DFT results

Q: What does GW (G0W0@r²SCAN) give for Cs2Rb2AuIBr2 (Cmmm)?
A: The calculated band gap is 5.67 eV.

Q: What does r²SCAN+D3(BJ) give for TaSe2 (R-3m) (+3% biaxial strain in the (0001) plane)?
A: The volume is 23.5 Å³ per atom.
In experiments on unstrained TaSe2 (P63/mmc), the volume is 21.75 Å³/atom (diffraction).

Task: estimate the r²SCAN result for CaIn2O4 (Fd-3m).
Answer: electrons per atom (filled shells, In 5s) 0.6, band centre from the valence band top (filled shells, In 5s) -4.12 eV, electrons per atom (filled shells, In 5p) 0.7, band centre from the valence band top (filled shells, In 5p) -2.41 eV, electrons per atom (filled shells, O 2p) 5.1 and band centre from the valence band top (filled shells, O 2p) -1.51 eV

Task: estimate the r²SCAN result for Pb2ZrTiO6 (P4mm) (remark: signs depend on the cell's orientation).
Answer: second-harmonic coefficient (d31) -11.3 pm/V and second-harmonic coefficient (d33) 0.43 pm/V